Computed values

| compound | space group | system | functional | result | experimental value |
|---|---|---|---|---|---|
| CuFeBi | P4/nmm, tetragonal | - | rVV10 | density of states within about 0.2 eV of the Fermi energy 0.424 states/eV per atom; spin polarization near the Fermi level -9.15 %; G_Hill 30.45 GPa; modulus of elasticity (Hill average) 79.68 GPa; elastic stiffness coefficient c11 118.4 GPa; elastic stiffness coefficient c12 68.51 GPa | - |
| Ti₅In₂Sn | I4/mmm, tetragonal | - | LDA | density of states within about 0.2 eV of the Fermi energy 1.075 states/eV per atom | - |
| L11 PtCu | - | - | r2SCAN+SOC | density of states within about 0.2 eV of the Fermi energy 0.403 states/eV per atom; mean Fermi speed 7.129 10⁵ m/s; polarization-averaged intraband plasma energy 6.556 eV; basal-plane Drude plasma energy ħω_p 7.383 eV; ωp ∥ c 4.461 eV; directionally averaged resistivity–mean free path product 8.885 10⁻¹⁶ Ω m² | - |
| oP10-iron tetraboride | - | +3% (001) biaxial strain | r2SCAN+rVV10 | density of states within about 0.2 eV of the Fermi energy 0.376 states/eV per atom | - |
| MgTi2B6 | P6/mmm | - | AM05 | density of states within about 0.2 eV of the Fermi energy 0.206 states/eV per atom | - |
| Pu₄BiN₃ | Pm3̄m, cubic | - | PBEsol | density of states within about 0.2 eV of the Fermi energy 3.274 states/eV per atom; spin polarization near the Fermi level 98.23 %; G_Hill 62.50 GPa; modulus of elasticity (Hill average) 157.5 GPa; elastic stiffness coefficient c11 254.9 GPa; elastic stiffness coefficient c12 36.74 GPa | - |
| Co₃NiAl₄ | Im3̄m, cubic | - | r2SCAN | density of states within about 0.2 eV of the Fermi energy 0.355 states/eV per atom; spin polarization near the Fermi level 46.55 %; maximum site-projected spin moment 0.650 μ_B | - |
| hcp iron | P6₃/mmc, hexagonal | shear strain of +2.25% between the [0001] and [11̄00] directions | HSE06 | density of states within about 0.2 eV of the Fermi energy 0.796 states/eV per atom; mean Fermi speed 5.351 10⁵ m/s; strain energy Es 3.094 meV/atom; τ_shear 4.551 GPa | - |
| Mo₂RuNi | Cmmm, orthorhombic | - | PBEsol+SOC | density of states within about 0.2 eV of the Fermi energy 0.799 states/eV per atom | - |
| FePdP(100) | P4/nmm, tetragonal | 7.2 Å thick layer | r2SCAN | density of states within about 0.2 eV of the Fermi energy 0.589 states/eV per atom; maximum site-projected spin moment 2.628 μ_B | - |
| Heusler TiCo2Sn | Fm-3m | -1.5% biaxial strain in the (110) plane | LDA | density of states within about 0.2 eV of the Fermi energy 0.968 states/eV per atom; mean Fermi speed 1.862 10⁵ m/s; spin polarization near the Fermi level -17.37 %; maximum site-projected spin moment 0.678 μ_B | unstrained TiCo2Sn (Fm-3m): ordered moment 1.03 μB (for Co, Moment per Co) |
| MgVRh₄Ga₂ | P4/mmm, tetragonal | - | LDA | density of states within about 0.2 eV of the Fermi energy 0.835 states/eV per atom; spin polarization near the Fermi level 41.31 %; maximum site-projected spin moment 0.439 μ_B; magnetocrystalline anisotropy K per atom (K > 0 for an easy axis) 0.027 meV/atom; K_MCA (> 0 for an easy axis) 0.327 MJ/m³; orbital moment of the most magnetic element -0.008 μ_B | - |